monoclinic Ca3YHf2As6 (C2/m)
functional: r²SCAN
electronic DOS at the Fermi energy: 0.22 per eV per atom

monoclinic MgAu2F8 (P2_1/c), point defect V_F, 4e site (0.43, 0.7, 0.28)
functional: r2SCAN with HSE06 band edges
unpaired-electron count n_unp at a net charge of +1: 0.00
unpaired-electron count n_unp at a net charge of 0: 1
unpaired-electron count n_unp at a net charge of -1: 0.00

orthorhombic CaY3In2 (Pmma), (001) surface plane, outermost layer YIn, subsurface YIn and 2 Y and, on the other side, outermost layer 2 Ca, subsurface YIn
functional: r²SCAN
surface energy averaged over both terminations: 1.05 J/m^2
average tensile surface stress (τ11 + τ22)/2: 0.8 N/m

monoclinic K3Ag3Nb2S8 (C2/c)
functional: r2SCAN+rVV10
number of electrons in occupied 3p states per K atom: 6.0
DOS-weighted average of E − E_VBM over occupied K 3p states: -13.37 eV
number of electrons in occupied 4d states per Ag atom: 9.7
DOS-weighted average of E − E_VBM over occupied Ag 4d states: -3.61 eV
number of electrons in occupied 4d states per Nb atom: 4.0
number of electrons in occupied 3p states per S atom: 4.7

triclinic NiPdCu3 (P-1)
functional: r²SCAN
plasma frequency ωp: 4.13 eV
rms electron group velocity at EF: 4.09 ×10⁵ m/s
ρ0λ product: 13.4 ×10⁻¹⁶ Ω m²
smallest principal plasma frequency: 3.33 eV
maximum plasma energy ħω_p: 4.83 eV
ρ0λ along the best axis: 10.5 ×10⁻¹⁶ Ω m²

Mn2Sb3O6Cl (P2/c)
functional: r2SCAN+U+rVV10
mass density: 5.04 g/cm³
energy relative to the most stable decomposition products: -9 meV per atom

Ca4SeS3 (P4/mmm)
functional: HSE
calculated lowest direct bandgap: 3.24 eV
calculated electronic band gap Eg with SOC included: 3.16 eV

hexagonal ordered Ba0.5Ca0.5GaSi (P6_3/mmc)
functional: r²SCAN
mean net atomic charge of Ba from Bader analysis: 1.13 e
mean net atomic charge of Ca from Bader analysis: 1.39 e
mean net atomic charge of Ga from Bader analysis: -0.39 e
mean net atomic charge of Si from Bader analysis: -0.87 e

monoclinic Ga3N2O2F11 (C2/m)
functional: r2SCAN+rVV10
calculated bandgap: 3.66 eV

tetragonal SrPd4Ga8 (I4/mmm)
functional: r²SCAN
400–700 nm absorption cross section per volume of a sphere in water in the small-particle limit: 15 μm²/μm³
700–1350 nm absorption cross section per volume of a sphere in water in the small-particle limit: 4.1 μm²/μm³

monoclinic BaCaVF7 (P2_1/c)
functional: r2SCAN+U
electric field gradient (EFG) Vzz at barium nuclei: 6.95 ×10²¹ V/m²
ηQ(Ba): 0.37
absolute value of the nuclear quadrupole coupling constant of barium: 39.7 MHz
max. NQR freq. (Ba): 20.3 MHz
electric field gradient (EFG) Vzz at calcium nuclei: 2.52 ×10²¹ V/m²
ηQ(Ca): 0.37

tetragonal KCaInCl4 (I4mm)
functional: r2SCAN+rVV10
Ca–Cl nearest-neighbor distance: 2.64 Å
In–Cl nearest-neighbor distance: 2.73 Å
K–Cl nearest-neighbor distance: 3.03 Å

hexagonal Y2PtAs2 (P6_3mc)
functional: r²SCAN
number of electrons in occupied 4p states per As atom: 3.9
occupied As 4p band center relative to the Fermi level: -3.25 eV

cubic In4P3N (P-43m)
functional: PET-OMat-S (machine-learned potential)
Tr(κL)/3 at 300 K: 28.19 W m-1 K-1
isotopically pure lattice thermal conductivity κ_pure at 300 K, averaged over x, y and z: 28.29 W m-1 K-1

monoclinic SnPtS3Se (C2/m), point defect Al_Pt, 1-in-8 replacement
functional: r²SCAN
lattice parameter a: 12.53 Å
cell length b: 7.208 Å
unit-cell parameter c: 7.385 Å
mean distance between the dopant and its 6 nearest neighbours: 2.497 Å
relative change in mean atomic volume: -0.510 %

Ca2MgO3 (Immm), (001) surface, 14.6 Å film
functional: HSE
nearest-neighbor distance averaged over all atoms: 2.212 Å
geometric slab thickness excluding atomic radii: 12.85 Å
shortest interatomic contact: 2.078 Å

cubic Mn4FeRu3Ni4In4 (P-43m)
functional: HSE
mean atomic volume: 14.9 Å³/atom

tetragonal Rb2MoH4Br2 (I4/mmm)
functional: BEEF-vdW
DOS near EF (about ±0.2 eV): 0.619 states/eV per atom
spin polarisation in the vicinity of the Fermi level: 99.59 %
highest spin magnetic moment among all atomic sites: 1.811 Bohr magnetons

hexagonal CuMgMo2N3 (P-6m2)
functional: r²SCAN
remark: the magnetic order is undecided
magnetic moment: 0.07 μB/atom

tetragonal BF3 (P4_12_12)
functional: r2SCAN+rVV10
magnetic moment: 0.00 μB/atom

monoclinic UPu5P6 (C2/m)
functional: r²SCAN
U atomic magnetic moment μ(U): 2.10 Bohr magnetons

orthorhombic Ta7Mo (Cmmm), (010) in-plane biaxial strain of -1.6%
functional: GGA-PBEsol
remark: without LO-TO splitting
highest-frequency Γ mode without LO–TO splitting: 208 cm⁻¹

orthorhombic WO2Cl2 (Pmc2_1)
functional: r2SCAN+rVV10
electron band mass: 0.75 m_0

monoclinic ordered SnS0.25Te0.75 (C2/m)
functional: GGA-PBEsol
formation energy per atom: -0.32 eV atom⁻¹

Ba2LaAlS5 (Cmc21), at 600 K
functional: r2SCAN+rVV10
cubic-to-harmonic force ratio in percent at classical thermal displacements: 28
percentage share of four-phonon interactions in the scattering of heat-conducting phonons: 13
percentage contribution of tunneling to thermal conductivity: 17

monoclinic CsPrP4O12 (P2_1)
functional: r²SCAN
electron band mass: 0.58 m_0

orthorhombic SmAlO3
functional: revTPSS
mean atomic volume: 10.5 Å³/atom
experimental value: volume 10.46 Å³/atom (diffraction)

orthorhombic RbLuZnO3 (Cmcm)
functional: r²SCAN
formation energy per atom: -2.45 eV atom⁻¹

2H-GaS, +3.6% shear, axes [1-100] and [0001]
functional: evGW0@r2SCAN
calculated bandgap: 2.89 eV
experimental value: unstrained GaS (2H beta layered hexagonal, P63/mmc): band gap 2.58 eV (300 K, optical absorption)

hexagonal Li2BaPb3 (P6/mmm)
functional: r²SCAN
formation energy per atom: -0.51 eV atom⁻¹

Ca2IrIn3 (P63/mmc)
functional: r²SCAN
mean Bader basin volume V_Bader of Ca: 14.9 Å^3
mean Bader basin volume V_Bader of Ir: 30.4 Å^3
mean Bader basin volume V_Bader of In: 26.0 Å^3

monoclinic ordered Sr0.75Ca1.25NF (Cm)
functional: PET-MAD-S 1.6 (machine-learned potential)
mean atomic volume: 16.9 Å³/atom